SnGa2Pd8 (Immm, no. 71) was studied in DFT-r2SCAN, where its calculated band gap equals 0.00 eV.
Within BEEF-vdW, Pt5Al6 (Immm) is found to have a calculated band gap of 0.00 eV.
Within MS-B86bl, HfMgAsP (P2/m, no. 10) is found to have a calculated band gap of 0.00 eV.
AgCuBa2Sb2 (P-6m2, no. 187) ([11-20] axis strained by +2%, remaining dimensions unchanged) was studied in DFT-HSE06, where its calculated band gap equals 0.42 eV.
Within DD-RSH-CAM, HfCdN2 (I-42d, no. 122) (in the ZnHfN2 lattice) is found to have a calculated band gap of 3.13 eV.
MgPdYGe2 (I-4m2, no. 119) was studied in DFT-HSE06, where its calculated band gap equals 0.00 eV.
Within DFT-HSE06, Ba2GeSe2S2 (P21/m) is found to have a calculated band gap of 2.64 eV.
Within DFT-r2SCAN, α-cristobalite germanium oxide (P4_12_12, no. 92) is found to have a calculated band gap of 4.20 eV. When GeO2 (rutile, P42/mnm) is measured, the band gap is 4.6 eV (single crystal, spectroscopic ellipsometry).